{"formula": "Fe51Co36Nb13 amorphous alloy", "xc": "r²SCAN", "remark": "a learned potential made the glass; some cells are partly ordered", "harmonic c_V at 100 K [kJ/(kg K)]": 0.228, "harmonic c_V at 150 K [kJ/(kg K)]": 0.303, "harmonic c_V at 200 K [kJ/(kg K)]": 0.341, "harmonic c_V at 250 K [kJ/(kg K)]": 0.361, "harmonic c_V at 300 K [kJ/(kg K)]": 0.373, "harmonic c_V at 400 K [kJ/(kg K)]": 0.386}
{"formula": "antifluorite disodium telluride", "expt.": "density 2.9 g/cm³", "xc": "r²SCAN+rVV10", "shear modulus [GPa]": 12.4, "Young's modulus of elasticity [GPa]": 31.3, "lateral contraction ratio ν": 0.26, "density ρ [g cm⁻³]": 3.04, "hydrostatic bulk modulus [GPa]": 21.5, "elastic anisotropy (universal index)": 0.02}
{"formula": "AuBaSe2", "sg": "P4mm, No. 99", "xc": "r²SCAN+rVV10", "average atomic basin volume of barium from Bader analysis [Å^3]": 26.6, "average atomic basin volume of gold from Bader analysis [Å^3]": 27.3, "average atomic basin volume of selenium from Bader analysis [Å^3]": 29.8}
{"formula": "Im-3m Ta(110) on Pnma LaGaO3(001), fit 2", "xc": "r²SCAN+rVV10", "minimum atom–atom distance between film and substrate [angstrom]": 2.06, "interfacial dipole [eV]": 1.60}
{"formula": "alpha-dicerium trisulfide", "case": "300 K", "xc": "r²SCAN", "frequency ω at which the normalized cumulative κ_L of 100 nm grains reaches 50% [1/cm]": 63, "frequency ω at which the normalized cumulative κ_L of 100 nm grains reaches 90% [1/cm]": 134}
{"formula": "Sc3Ni2Ge4", "sg": "C2/m", "xc": "r²SCAN", "EFG tensor eigenvalue V_zz for Ni [×10²¹ V/m²]": 1.24, "EFG asymmetry parameter η at the Ni site": 0.23, "size of the Ni NMR quadrupolar coupling C_Q [MHz]": 4.86, "highest Ni NQR frequency [MHz]": 2.45}
{"formula": "Sc2CeRb2S6", "sg": "C2/m, No. 12", "xc": "r²SCAN+rVV10", "average Bader charge of Rb [e]": 0.82, "average Bader charge of Ce [e]": 1.96, "average Bader charge of Sc [e]": 1.88, "average Bader charge of S [e]": -1.23}
{"formula": "Ga3Ba2Si", "sg": "P-6m2, No. 187", "xc": "r²SCAN", "atomic volume [Å³/atom]": 27.8}
{"formula": "caesium silver bismuth chloride double perovskite", "sg": "Fm-3m, No. 225", "expt.": "C11 42.8 GPa (single crystal, 293 K, Brillouin light scattering), C12 21.2 GPa (single crystal, 293 K, Brillouin light scattering)", "xc": "PBE0", "G_iso [GPa]": 8.49, "Young's modulus (isotropic average) [GPa]": 22.8, "Poisson coefficient ν in the isotropic approximation": 0.344, "C11 [GPa]": 37.1, "C12 [GPa]": 17.9, "C13 [GPa]": 17.9}
{"formula": "Sc2Hg3Sb4", "sg": "P-43m", "case": "+3.6% uniaxial strain along [110], other dimensions held", "xc": "PET-MAD-S 1.6 (machine-learned potential)", "strain energy per atom [meV atom⁻¹]": 9.122, "σ (uniaxial, tension positive) [GPa]": 2.398}
{"formula": "BaCuSF", "sg": "P4/nmm", "case": "Cu vacancy, in the growth that favours it most", "xc": "r²SCAN with HSE06 band edges", "charge-state 0 formation energy (E_F at the VB maximum) [eV]": 0.60, "charge-state -1 formation energy (E_F at the VB maximum) [eV]": 0.72}
{"formula": "InNi2Ti2", "sg": "P4/mbm, No. 127", "xc": "r²SCAN", "remark": "metallic, and in good metals electrons carry most of the heat", "K/G": 2.07, "longitudinal sound velocity [km/s]": 5.80, "transverse speed of sound [km/s]": 3.14, "average speed of sound [km/s]": 3.51, "Debye temperature θ_D [K]": 426, "lower limit of lattice thermal conductivity [W m⁻¹ K⁻¹]": 1.1}
{"formula": "stillwellite-type LaSiBO5", "sg": "P31, No. 144", "case": "aluminum-for-silicon substitution, at the allowed chemical potentials that minimize its formation energy", "xc": "r²SCAN with HSE06 band edges", "remark": "further charges may be stable", "charge-state +1 formation energy (E_F at the VB maximum) [eV]": 2.08, "charge-state 0 formation energy (E_F at the VB maximum) [eV]": 1.85, "charge-state -1 formation energy (E_F at the VB maximum) [eV]": 3.07}
{"formula": "a-C10H34Si56 (2.097 g/cm3)", "xc": "r²SCAN+rVV10", "remark": "a learned potential made the glass; the alloy has partly unmixed; this method failed its lab check; its conductivities tend to be low", "thermal conductivity (Allen-Feldman, 600 K) [W m⁻¹ K⁻¹]": 0.620}
{"formula": "AlTi4SiC2 (11-20)", "sg": "P-6m2, No. 187", "case": "4.5 Å thick film", "xc": "GGA-PBEsol", "DOS within ~0.2 eV of E_F [states/eV per atom]": 0.711}
{"formula": "Ga2ZnY2", "sg": "C2/m, No. 12", "xc": "r²SCAN", "d(log moment)/d(log volume)": 0.13, "hydrostatic bulk modulus [GPa]": 77.1}
{"formula": "La3Si2O8Cl", "sg": "C2/c", "case": "at 300 K", "xc": "r²SCAN", "lattice thermal conductivity (k_L) [W m⁻¹ K⁻¹]": 1.6, "κ_L (isotopically pure) [W m⁻¹ K⁻¹]": 1.6, "polycrystalline lattice thermal conductivity (100 nm grain size) [W m⁻¹ K⁻¹]": 1.4, "lattice heat diffusivity [mm²/s]": 0.75, "ρc_v [MJ/(m³ K)]": 2.07, "anharmonic phonon line width in % of frequency (heat-capacity-weighted average)": 4.0}
{"formula": "C16H11N3", "sg": "P-1, No. 2", "case": "under an applied pressure of 1 GPa", "xc": "HSE06+D3", "lattice parameter along the a axis [angstrom]": 8.332, "lattice constant b [angstrom]": 8.446, "cell parameter along the c axis [angstrom]": 8.733, "density ρ [g cm⁻³]": 1.491, "mean nearest-neighbour distance [angstrom]": 1.158, "minimum first-shell distance around H [angstrom]": 1.077}
{"formula": "La(SeO3)F", "sg": "P21/c", "xc": "r²SCAN", "K/G": 2.00, "longitudinal sound velocity [km/s]": 4.21, "transverse speed of sound [km/s]": 2.31, "average speed of sound [km/s]": 2.57, "Debye temperature θ_D [K]": 308, "lower limit of lattice thermal conductivity [W m⁻¹ K⁻¹]": 0.79}
{"formula": "2D heterostructure palladium disulfide/ZrSSe", "xc": "r²SCAN+rVV10", "areal binding energy [meV Å⁻²]": 15.1, "interlayer distance d [angstrom]": 3.21, "interfacial dipole [eV]": -0.116}
{"formula": "Mg3Sc6O (01-12)", "sg": "R-3m, No. 166", "case": "terminated by 2 Mg, with Sc beneath", "xc": "r²SCAN", "work function φ [eV]": 3.15}
{"formula": "potassium hexahydroxyplumbate", "sg": "R-3, No. 148", "case": "potassium vacancy", "xc": "r²SCAN with HSE06 band edges", "remark": "further charges may be stable", "number of unpaired electrons (q = 0)": 1, "number of unpaired electrons (q = -1)": 0.00}
{"formula": "α-bismuth orthotantalate", "xc": "r²SCAN", "Bi rms displacement from equilibrium along a, ⟨u_a²⟩^(1/2), at 298 K [angstrom]": 0.082, "b-axis RMS displacement of Bi at 298 K [angstrom]": 0.090, "rms displacement of Bi along c at 298 K [angstrom]": 0.075, "Ta rms displacement from equilibrium along a, ⟨u_a²⟩^(1/2), at 298 K [angstrom]": 0.059, "b-axis RMS displacement of Ta at 298 K [angstrom]": 0.064, "rms displacement of Ta along c at 298 K [angstrom]": 0.064}
{"formula": "bridgmanite (magnesium metasilicate)", "xc": "r²SCAN", "electron–LO-phonon coupling constant α_e": 2.01, "electron polaron stabilization energy [meV]": 205, "electron polaron mass [m_0]": 0.66, "average energy of the polar longitudinal-optic modes [meV]": 99}
{"formula": "ceria(111) (Fm-3m)/barium fluoride (111) (Fm-3m) interface", "xc": "r²SCAN+rVV10", "work of separation [J m⁻²]": 0.46, "minimum atom–atom distance between film and substrate [angstrom]": 2.30, "interfacial dipole [eV]": 0.85}
{"formula": "AgBa4", "sg": "Fdd2, No. 43", "xc": "r²SCAN", "local magnetic moment on Ag [Bohr magnetons]": 0.06}
{"formula": "LaTlSiSe4", "sg": "P21, No. 4", "xc": "r²SCAN+rVV10", "average Bader charge of Tl [e]": 0.64, "average Bader charge of La [e]": 1.87, "average Bader charge of Si [e]": 2.23, "average Bader charge of Se [e]": -1.19}
{"formula": "Cr3KO8", "sg": "P-1, No. 2", "case": "neutral chromium vacancy (4-fold site), 36-atom host supercell, chemical potentials taken from the elemental phases", "xc": "r²SCAN+rVV10", "defect formation energy [eV]": 9.33}
{"formula": "Nb6InTe3Se5", "sg": "P-6, No. 174", "xc": "r²SCAN", "shear modulus [GPa]": 47.6, "Young's modulus of elasticity [GPa]": 119, "lateral contraction ratio ν": 0.25, "density ρ [g cm⁻³]": 7.33, "hydrostatic bulk modulus [GPa]": 78.5, "elastic anisotropy (universal index)": 0.21}
{"formula": "α-Al2O3", "sg": "R-3c", "case": "Si on Al's site next to a vacancy of Al", "xc": "HSE06", "remark": "Si_Al–v_Al(+3) can rearrange into a lower defect; the host may rearrange around Si_Al–v_Al(+3); Si_Al–v_Al can rearrange into a lower defect; shallow levels aren't counted", "most positive stable net charge [e]": 3}
{"formula": "Tc2CaO8", "sg": "P-3m1, No. 164", "xc": "r²SCAN+rVV10", "4d orbital population per Tc atom (occupied states)": 4.2, "normalized first moment of the occupied Tc 4d projected density of states about the VBM [eV]": -4.09, "2p orbital population per O atom (occupied states)": 4.7, "normalized first moment of the occupied O 2p projected density of states about the VBM [eV]": -1.68}
{"formula": "SrHf2N3", "sg": "Immm", "xc": "r²SCAN", "atomic volume [Å³/atom]": 14.6}